At the DFT (r2SCAN) level, Au4GaAl [P4/mmm] shows an absorption of a small sphere in water (400 to 700 nm) of 15 μm²/μm³ and an absorption of a small sphere in water (700 to 1350 nm) of 3.3 μm²/μm³.
In the lab, YTaO4 (C2/c) shows a formation enthalpy of -2067 kJ/mol (powder, 298 K, oxide melt solution calorimetry). At the MACE-MPA-0 (machine-learned potential) level, M-YTaO4 [C2/c] shows a formation energy of -3.43 eV per atom.
At the hybrid DFT (HSE06) level, Na2PtS2 [Immm] shows a computed band gap of 1.81 eV.
At the HISS level, the (110) surface of Nb3IrPt2 [P4/mmm] (7.9 Å film) shows a computed band gap of 0.00 eV.
At the r2SCAN+rVV10 level, Ba2UAs3 [C2/m] shows a volume of 31.6 Å³ per atom.
At the DFT (r2SCAN) level, a (0 1 0) slab of silver(I) selenate (Ag2SeO4) [Fddd] (outermost layer 2 O, subsurface Ag) shows an outer atoms move out from slab middle (O) of -0.01 Å.
At the DFT (PBEsol) level, BaCaCdSb2 [Cmc2_1] shows a lowest optical phonon at the zone centre (negative if imaginary) of 50.17 cm⁻¹, a mean lattice thermal conductivity at 300 K of 1.473 W/(m K) and a mean lattice thermal conductivity at 300 K with a single isotope of each element of 1.484 W/(m K).
At the DFT (r2SCAN) level, Tm2YCo [Pnma] (remark: 4f moments left out; the magnetic order is undecided) shows a largest atomic moment of 0.43 μB, a magnetisation of 0.00 T, a size of the spin polarisation at Fermi level of 0.00 % and a lead of parallel spins over the best other order of -1 meV per magnetic atom.